Simulation summary

wurtzite InSb [P63mc] by r2SCAN+rVV10 => ∂Pa/∂T at constant strain at 300 K 0.66 MPa/K, ∂Pb/∂T at constant strain at 300 K 0.66 MPa/K, ∂Pc/∂T at constant strain at 300 K 0.72 MPa/K
strontium niobium oxide (Sr4Nb2O9) [C2/c, no. 15] by DFT (r2SCAN) => volume 14.4 A^3/atom
intermetallic LuSn2 [Cmcm, no. 63] by DFT (r2SCAN) => electron occupation of the 5d subshell per lutetium atom 2.3, Lu 5d-band center vs. EF (occupied states) -2.43 eV, electron occupation of the 4f subshell per lutetium atom 14, Lu 4f-band center vs. EF (occupied states) -5.21 eV, electron occupation of the 5s subshell per tin atom 1.4, Sn 5s-band center vs. EF (occupied states) -7.24 eV
BaNiAtO6 [C2], at 300 K by r2SCAN+U => median mean free path (MFP) of heat-conducting phonons 24 nm, median phonon group velocity (heat-carrying modes) 2.3 km/s, median relaxation time τ of the heat carriers 10 ps
Au(001)/TaB(111) (CrB structure) stack by r2SCAN+rVV10 => work of separation 3.21 J m⁻², work of adhesion Wad (at most 2γ_metal) 2.79 J m⁻², θc 0 deg, separation between the metal and substrate slabs 1.96 angstrom
indium tin selenide (InSnSe2) [R-3m, no. 166] by r2SCAN+rVV10 => real part of the dielectric constant at a wavelength of 633 nm 14, imaginary part of the relative permittivity at 633 nm 18
glassy Si2N2O, N_i, average over sites by hybrid DFT (HSE06) (remark: this method failed its lab check in oxides; a learned potential made the glass) => charge-state transition level (+/−) referenced to the VBM 1.33 eV, charge-state transition level (+/−) under the CBM 3.35 eV
bismuth iron oxide [R3m, no. 160] by hybrid DFT (HSE06) => size of the largest magnetic moment inside any iron atomic sphere 3.93 Bohr magnetons [measured: BiFeO3 (R3c): ordered moment 3.9 μB (for Fe, give or take 0.2, including the spin that spreads onto neighbouring oxygen, at 5 K, by inelastic neutron scattering, on a single crystal)]
PaHg3Se2F6 [C2/m, no. 12] by r2SCAN+rVV10 => Se-site Vzz -21.2 ×10²¹ V/m², asymmetry parameter of the electric field gradient at Se 0.55
intermetallic NbWCrMn [F-43m, no. 216] by DFT (r2SCAN) => electron occupation of the 4d subshell per niobium atom 4.3, Nb 4d-band center vs. EF (occupied states) -2.98 eV, electron occupation of the 5d subshell per tungsten atom 4.9, W 5d-band center vs. EF (occupied states) -3.07 eV, electron occupation of the 3d subshell per chromium atom 5.2, Cr 3d-band center vs. EF (occupied states) -2.04 eV
OsBaGeO6 [P312, no. 149] by hybrid DFT (HSE06) => calculated band gap 1.50 eV
La2NI2F [Ibam, no. 72] by r2SCAN+rVV10 => in-plane electron effective mass 0.54 m0, electron effective mass mn* (density of states) 0.95 m0, electron effective density of states (Nc) at 300 K 2.3e+19 per cm³, spacing of the two lowest CBs 0.56 eV, effective hole mass 1.6 m0, mh* (∥ layers) 1.6 m0
intermetallic Sc4Co3Ir [Pmmm, no. 47] by DFT (r2SCAN) => plasma energy ħω_p 3.10 eV, RMS Fermi velocity 4.81 ×10⁵ m/s, ρλ 26.7 ×10⁻¹⁶ Ω m², ωp,min 2.68 eV, maximum plasma frequency 3.29 eV, resistivity scaling figure of merit ρλ for the best axis 24.5 ×10⁻¹⁶ Ω m²
CeRb2Sb2O6 [C2/m, no. 12] by r2SCAN+rVV10 => formation energy -2.18 eV atom⁻¹
OsKONCl5 [P2_1/m, no. 11] by r2SCAN+rVV10 => average spin moment per Os atom including induced moments 1 Bohr magnetons
MgCuGe2O6 [C2/c, no. 15] by hybrid DFT (HSE06) => size of the largest magnetic moment inside any copper atomic sphere 0.77 Bohr magnetons